First-principles data

RuP₂O₆ (C2/c, monoclinic) was studied in HSE06, where its calculated band gap equals 3.6 eV.
B₇AlAs₂Sb₆ (Pm, monoclinic) was studied in r2SCAN+D4 (remark: doubtful: the gap is so narrow that the bands may be crossed or inverted), where its calculated band gap equals 0.1 eV.
SrB₂O₃F₂ (P321, trigonal) was studied in r2SCAN, where its calculated band gap equals 8.2 eV.
Within r2SCAN+U, FeCuLa₂O₆ (C2/m, monoclinic) is found to have a calculated band gap of 0.5 eV.
Within HSE06, Bi₂La₃S (Immm, orthorhombic) is found to have a calculated band gap of 0.0 eV.
Within HSE06, ReCu₂Cl₆ (P2₁/c, monoclinic) is found to have a calculated band gap of 2.4 eV.
Within MS-PBEl, SnZnTl₂Se₄ (I4̄2m, tetragonal) is found to have a calculated band gap of 0.8 eV.
SmYO₄ (Cm, monoclinic) was studied in HSE06 (remark: 4f levels left out), where its calculated band gap equals 5.5 eV.
Within PBEsol, RhRuHf₂ (P4/mmm, tetragonal) ((2,2) superlattice) is found to have a calculated band gap of 0.0 eV.
YMg₂PO₆ (R3, rhombohedral) was studied in DD-r2SCANH, where its calculated band gap equals 8.1 eV.
GaAlCu₂Ni₂Ru₂ (P4mm, tetragonal) was studied in r2SCAN, where its calculated band gap equals 0.0 eV.
Within r2SCAN, TmBaF₅ (C2/c, monoclinic) (remark: 4f levels left out) is found to have a calculated band gap of 8.3 eV.
Within vdW-DF-cx, Tl₂O (R3̄m, rhombohedral) is found to have a calculated band gap of 0.4 eV.
Al₃GaInSb₅ (Cm, monoclinic) was studied in r2SCANh, where its calculated band gap equals 1.5 eV.
Within HSE06, Al₂Cu₂SeS₃ (C2, monoclinic) is found to have a calculated band gap of 2.9 eV.
CsLiNpCl6 (P-31c) was studied in r2SCAN+rVV10, where its calculated band gap equals 1.9 eV.
Within HSE06, C₃₈H₁₂F₁₀N₄ (P1̄, triclinic) is found to have a calculated band gap of 2.0 eV.
Within HSE06, InRbO₂ (R3̄m, rhombohedral) is found to have a calculated band gap of 3.6 eV.
Within HSE06, Fr2NaAcI6 (Fm-3m) is found to have a calculated band gap of 4.5 eV.
NaScAg2Cl6 (R3) (-0.75% biaxial strain in the (0001) plane) was studied in LDA, where its calculated band gap equals 2.4 eV.
In experiments on PbCa2 (Pnma), the band gap is 0.46 eV (temperature dependence of resistivity). PbCa₂ (Pnma, orthorhombic) was studied in HSE06, where its calculated band gap equals 0.4 eV.
Within HSE06, MgGeP (R3̄m, rhombohedral) is found to have a calculated band gap of 0.0 eV.
cubic MgRbCl₃ ((110) in-plane biaxial strain of -1%) was studied in DD-r2SCANH, where its calculated band gap equals 8.0 eV.
Rb2Mg3SiAs4 (C222) was studied in HSE06, where its calculated band gap equals 1.7 eV.